Computed values

r2SCAN run on Al3Pd5 [Pbam, orthorhombic] finished: maximum phonon energy = 43 meV
HSE06 run on SrSnO3 [C2221] finished: calculated largest energy gap near the Fermi level = 3.773 eV, calculated energy of the lowest unoccupied state relative to the highest occupied state = 3.773 eV; vs lab value: SrSnO3 (Pnma): band gap 4.1 eV
r2SCAN+U run on CrW2O6 [P3] finished: valence band edge splitting ΔE_v between spin channels = 2.61 eV, opposite-spin conduction band edge above the CBM = 0.79 eV
PBEsol run on Al4W2Nb5Ti [I4mm, tetragonal] (remark: without LO-TO splitting) finished: highest-frequency Γ mode without LO–TO splitting = 333 cm^-1
r2SCAN run on Ir2Bi2O7 pyrochlore finished: mean atomic volume = 12.5 A^3/atom
PBEsol run on NiAs-type CrSe [P6_3/mmc, hexagonal] (remark: not the ground state) finished: lowest optical-branch frequency at the BZ center (negative for an imaginary mode) = 158.0 cm^-1
r2SCAN run on BiCuSr [P6_3/mmc, hexagonal], (10-12) surface plane finished: specific surface energy = 0.66 J m⁻²
HSE06+D3(BJ) run on C6H14P4O4Te2 [P-1, triclinic] finished: average electron effective mass = 0.70 m0
r2SCAN run on Ag6F5 [C2/m] finished: reflection dip wavelength λ_dip = 420 nm, reflectivity at the dip wavelength = 10 %
r2SCAN run on RuNiTi2 [P4/mmm, tetragonal], 99Ru Mössbauer spectrum finished: δ(Ru) relative to metallic Ru = 0.08 mm/s, nuclear quadrupole coupling constant of ruthenium = 0.06 mm/s, V_zz at the Ru nucleus = 0.84 ×10²¹ V/m², Ru-site field-gradient asymmetry parameter = 0.00
r2SCAN run on CaLa3Ir2 [Ibam] finished: mean atomic volume = 30.0 A^3/atom
r2SCAN run on AlGaN2 [Pmc2_1, orthorhombic], (110) surface plane, AlGaN2-terminated, with AlGaN2 beneath finished: outward displacement of the outermost N atoms relative to the slab centre = -0.04 angstrom, outward displacement of the outermost Al atoms relative to the slab centre = -0.26 angstrom, outward displacement of the outermost Ga atoms relative to the slab centre = -0.25 angstrom
r2SCAN run on SnIrMg4 [P-1, triclinic] finished: C44 = 34.0 GPa, C55 = 6.1 GPa, C66 = 9.7 GPa, C14 = -1.4 GPa, C15 = -9.5 GPa, C16 = 4.4 GPa
r2SCAN+rVV10 run on AlAs (111)A (F-43m)/BaS3 (101) (P-42_1m) stack finished: W_sep = 1.05 J m⁻², shortest nearest-neighbor distance across the interface = 2.13 angstrom, interface dipole Δ = 0.62 eV
r2SCAN run on TiCrSrO6 [P-1, triclinic] finished: theoretical density = 3.83 g/cm3, ΔE vs. competing phases = 99 meV atom⁻¹, cohesive energy (E_coh) = 5.71 eV atom⁻¹
r2SCAN run on Ni6Y3Ge2 [Im-3m, cubic] (remark: metallic, and in good metals electrons carry most of the heat) finished: B/G ratio = 1.79, longitudinal wave speed c_L = 5.36 km s⁻¹, transverse sound velocity = 3.04 km s⁻¹, average elastic wave velocity v_m = 3.38 km s⁻¹, θ_D = 403 K, amorphous limit of the lattice thermal conductivity = 1.0 W/m·K
r2SCAN+rVV10 run on amorphous Zn38Ga37In25 oxide (remark: a learned potential made the glass; this method failed its lab check; its conductivities tend to be low) finished: Allen-Feldman thermal conductivity at room temperature = 0.771 W/m·K, thermal diffusivity at room temperature = 0.302 mm²/s
r2SCAN run on ZnCo4Hf3 [R-3m, rhombohedral] finished: theoretical density = 11.87 g/cm3, ΔE vs. competing phases = 6 meV atom⁻¹, cohesive energy (E_coh) = 5.26 eV atom⁻¹, total density of states (TDOS) at E_F = 0.33 per eV per atom
r2SCAN run on Ga3AuY [I-4m2, tetragonal] finished: reflectivity at 450 nm = 61 %, reflectivity at 550 nm = 57 %, reflectivity at 633 nm = 54 %, reflectivity at 650 nm = 55 %
LDA run on AlFe2 [P-3m1, trigonal] finished: magnetic moment = 1.23 μB/atom
r2SCAN run on Ni4NbGe2 [P4_2/mnm, tetragonal] finished: V_zz at the Nb nucleus = 2.73 ×10²¹ V/m², Nb-site field-gradient asymmetry parameter = 0.36, modulus of the niobium nuclear quadrupole coupling e²Qq/h = 21.1 MHz, highest nuclear quadrupole resonance frequency of niobium = 3.48 MHz, V_zz at the Ni nucleus = 1.18 ×10²¹ V/m², Ni-site field-gradient asymmetry parameter = 0.43
r2SCAN run on Ga3Zn2 [C2/m, monoclinic] finished: optical dielectric constant (real part, 633 nm) = -44, imaginary part of the dielectric function at 633 nm = 26
r2SCAN run on ZnMg5Sc6 [Cmmm, orthorhombic] finished: modulus of rigidity = 31.1 GPa, E-modulus = 78.5 GPa, Poisson's ratio = 0.26, theoretical density = 2.82 g/cm3, bulk modulus B = 54.8 GPa, universal anisotropic index = 4.3
r2SCAN run on Np2TlF8 [C2/m, monoclinic] finished: density of states at the Fermi level with spin-orbit coupling = 0.81 per eV per atom
HSE06 run on PaMnPbO6 [C2, monoclinic] finished: calculated bandgap = 2.78 eV
r2SCAN run on AlCuNi2 [P4/mmm, tetragonal] finished: maximum phonon energy = 43 meV
r2SCAN+U run on MoNaFr2F6 [Fm-3m, cubic] finished: valence band edge splitting ΔE_v between spin channels = 2.77 eV, opposite-spin conduction band edge above the CBM = 0.23 eV
r2SCAN run on RhAcF7 [P2_1, monoclinic] finished: unsigned on-site spin magnetic moment (Rh, w/ SOC) = 0.56 μ_B
r2SCAN+U run on InCrSbO6 [P42nm], at 600 K finished: cubic force at classical thermal amplitudes (% of harmonic) = 20, 100 × τ_4ph⁻¹/τ_total⁻¹ for heat-carrying modes = 6, percentage of κ_lat carried by phonon coherences = 12
r2SCAN+U run on PuMnBa2O6 [Fm-3m, cubic] finished: average electron effective mass = 1.10 m0
PBEsol run on AlIn2Sb3 [Imm2], +1% uniaxial strain along [100] finished: average DOS within approximately ±0.4 eV of the Fermi level = 0.348 states/eV per atom, strain-induced change in total energy = 1.102 meV atom⁻¹, uniaxial tensile stress (negative in compression) = 1.419 GPa
r2SCAN run on RhFeTa4 [P4/mcc, tetragonal], (101) surface plane, film thickness 7.8 Å finished: specific surface energy = 2.76 J m⁻²